HSE06 + spin-orbit coupling run on Al2Ca2O5 (No. 69), holes finished: thermoelectric power (TEP) at 300 K with doping of 1e+18 per cubic centimetre = 586 μV/K, thermoelectric power (TEP) at 300 K with doping of 1e+19 per cubic centimetre = 387 μV/K, thermoelectric power (TEP) at 300 K with doping of 1e+20 per cubic centimetre = 190 μV/K, thermoelectric power (TEP) at 300 K with doping of 1e+21 per cubic centimetre = 34 μV/K
r²SCAN+rVV10 run on fcc Al(100)/hexagonal GaN(10-10) interface (remark: this method failed a lab check: work of separation) finished: work of interfacial separation = 2.08 J/m²
HSE06 hybrid DFT run on xenotime-type ScAsO4, hydrogen at an interstitial site (remark: further charges may be stable) finished: E(+/-) - E_VBM = 4.49 eV, E_CBM - E(+/-) = 1.51 eV
r²SCAN+rVV10 with HSE06 band edges run on 2H-MoSeS (P63mc), Ho on Mo's site (remark: further charges may be stable) finished: number of unpaired spins in the 0 charge state (4f electrons not counted) = 1, number of unpaired spins in the -1 charge state (4f electrons not counted) = 0.00
r²SCAN+rVV10 run on Mg4Te3S (No. 25) finished: me* = 0.29 m₀
r2SCAN meta-GGA run on Y2SrS3 (No. 71) finished: electronic density of states at the Fermi level N(EF) = 0.35 per eV per atom
r2SCAN meta-GGA run on Fe2Sc2Pa (No. 71) finished: real dielectric function ε1(633 nm) = 3.5, optical dielectric constant (imaginary part, 633 nm) = 34
r2SCAN meta-GGA run on MgZnIn2 (R-3m) finished: bare plasma frequency ωpl = 7.66 eV, Fermi-surface rms average of vF = 12.7 ×10⁵ m/s, interconnect figure of merit ρλ = 11.2 ×10⁻¹⁶ Ω m², ωp,min = 6.01 eV, max. plasma freq. = 8.37 eV, resistivity–mean free path product along the best axis = 9.59 ×10⁻¹⁶ Ω m²
r2SCAN meta-GGA run on Ca3P2O8 (No. 14) finished: per-atom electron population of the occupied P(3p) states = 1.0, normalized first moment of the occupied P 3p projected density of states about the VBM = -4.50 eV, per-atom electron population of the occupied O(2p) states = 5.2, normalized first moment of the occupied O 2p projected density of states about the VBM = -2.21 eV
r²SCAN+rVV10 run on Ac2TmCs3Se6 (No. 12) finished: me* = 0.52 m₀
r²SCAN, for the best-conducting or the mean polarisation run on Nb6GeC3 (P21/m) (remark: above a zero of ε1 at 1.07 eV that is too damped to count) finished: first plasmon energy Ep (best-conducting or mean polarisation) = 21.40 eV
r²SCAN+rVV10 run on SnLa4Te3 (No. 139) finished: average Bader volume of La = 24.9 Å3, average Bader volume of Sn = 45.3 Å3, average Bader volume of Te = 42.9 Å3
DFT (PBEsol) run on CaCrF6 (R-3m) finished: average volume per atom = 11.5 Å³/atom; vs measured: CaCrF6 (R-3): volume 14.54 Å³/atom (diffraction)
r2SCAN meta-GGA run on PtPd2Mg3 (No. 164) finished: CIE 1976 lightness = 84, CIELAB a* (+ red, − green) = -1, CIELAB b* = 9, CIELAB chroma = 9
DFT (PBEsol) run on beta-NaS finished: average volume per atom = 21.6 Å³/atom; vs measured: NaS (R-3m): volume 26.23 Å³/atom (diffraction)
r2SCAN meta-GGA run on ScYTeO6 (No. 163), calculated at 600 K finished: frequency below which phonons contribute 50% of κL in 100 nm grains = 80 cm⁻¹, frequency below which phonons contribute 90% of κL in 100 nm grains = 230 cm⁻¹